Computed values

According to r2SCAN+rVV10, tetragonal TlGaTe2 in I4/mcm has a B0 of 29 GPa.
At the r2SCAN+U level, monoclinic ZnCoF4 in P21/c shows a B0 of 116 GPa.
According to DFT-r2SCAN, MnAl2Si in P42nm has a B0 of 118 GPa.
According to DFT-r2SCAN, orthorhombic Sc6RuPd5 in Cmmm has a B0 of 127 GPa.
According to DFT-r2SCAN, monoclinic Fe8Ga2Sn in C2/m has a B0 of 144 GPa.
At the r2SCAN+U level, orthorhombic NiAlO2 in C222 shows a B0 of 110 GPa.
At the DFT-r2SCAN level, monoclinic Li2PbMg3O6 in C2/m shows a B0 of 129 GPa.
According to r2SCAN, Reuss's bound at 300 K, reedmergnerite (NaSi3BO8) has a B0 of 67 GPa. In the lab, it shows a bulk modulus of 69.8 GPa (triclinic feldspar, B ordered in T1o, single crystal, 300 K, high-pressure single-crystal X-ray diffraction).
According to PET-MAD-S 1.6 (machine-learned potential), tetragonal KHgF in P4/nmm has a B0 of 21 GPa.
According to r2SCAN+U, Ta2V4O9 in C2/c has a B0 of 168 GPa.
At the DFT-r2SCAN level, CaAgIn5 in P4/mmm shows a B0 of 48 GPa.
At the r2SCAN+D3(BJ) level, TiS2 in P63/mmc shows a B0 of 47 GPa. Experiment gives TiS2 (P-3m1) a bulk modulus of 45.9 GPa (by x-ray diffraction under pressure).
At the DFT-PBEsol level, YTiB4 in Pmma (2 + 2 superlattice) shows a B0 of 206 GPa.
According to DFT-r2SCAN, orthorhombic In9GaSn2 in Pmmm has a B0 of 44 GPa.
According to r2SCAN+rVV10, monoclinic KBaBO3 in C2/m has a B0 of 71 GPa.
According to DFT-r2SCAN, hexagonal Ca3RhIn3Ge2 in P-62m has a B0 of 65 GPa.